Calculated properties

Formula & Symmetry & System & Method & Remark & Result & measured \\
\hline
VSn2S4Se2 & Cm & ferromagnetic & r2SCAN+D3(BJ) & - & formation energy -0.63 eV per atom & - \\
BaMgO2 & Cmcm & O vacancy defect, lattice site 4a (0 0 0), growth environment most favourable for its incorporation & r2SCAN with HSE06 band edges & further charges may be stable & formation energy at the VBM for charge state +2 -4.67 eV; formation energy at the VBM for charge state +1 -2.30 eV & - \\
β-Nb2C & P-31m & - & HISS & - & calculated E_gap 0.00 eV & NbC0.5 (alloy, orthorhombic): band gap = 0 eV (a metal, no gap) \\
LiTlRhF6 & Cmm2 & - & r2SCAN & - & 2p-projected electron count per F site in the occupied bands 5.6; fluorine 2p band centre (filled states only, valence band top at zero) -4.60 eV & - \\
Bi2IrO6 & P4_2/mnm & - & r2SCAN & - & electric field gradient (EFG) V_zz at bismuth nuclei 13.2 ×10²¹ V/m²; EFG asymmetry parameter η at the Bi site 0.99; magnitude of C_Q(Bi) 135 MHz; highest NQR transition frequency for Bi 20.5 MHz & - \\
AlGeSe3 & P-31m & - & r2SCAN+rVV10 & without LO-TO splitting & highest optical phonon frequency at Γ 341 cm^-1 & - \\
CaNb3O6 & Immm & - & PBEsol+U & without LO-TO splitting & highest optical phonon frequency at Γ 671 cm^-1 & - \\
Kurrol's salt (NaPO3) & P2_1/c & - & r2SCAN & - & cell volume per atom 12.9 Å³/atom & volume = 13.12 Å³/atom (diffraction) \\
Cu2Ag2Sn & P21/m & - & r2SCAN+rVV10 & - & cell volume per atom 15.8 Å³/atom & - \\
Mg4Nb2O9 & P-3c1 & - & r2SCAN & - & upper limit of the phonon spectrum 809 cm^-1; highest LO phonon frequency at Γ 809 cm^-1; average phonon frequency 391 cm^-1; T_D derived from the average phonon frequency 750 K; largest frequency gap in the phonon band structure 0 cm^-1; E_ZPE 72.7 meV per atom & - \\
Y3PdZn3Ge2 & P-62m & - & r2SCAN & - & Drude plasma frequency 2.76 eV; rms electron group velocity at E_F 4.00 ×10⁵ m/s; ρλ 29.0 ×10⁻¹⁶ Ω m²; smallest principal plasma frequency 2.43 eV; max. plasma freq. 3.31 eV; ρλ along the most favorable axis 20.2 ×10⁻¹⁶ Ω m² & - \\
Ta4NiGe & P4/mcc & - & r2SCAN & - & unscreened Drude plasma frequency ħω_p 2.52 eV; minimum Drude plasma frequency over polarization directions 2.04 eV; lowest plasmon frequency 19.75 eV; fraction of incident sunlight absorbed by an opaque specimen 44 %; T_lum (film thickness 10 nm) 18 %; spectral width of the indefinite-permittivity range 0.00 eV & - \\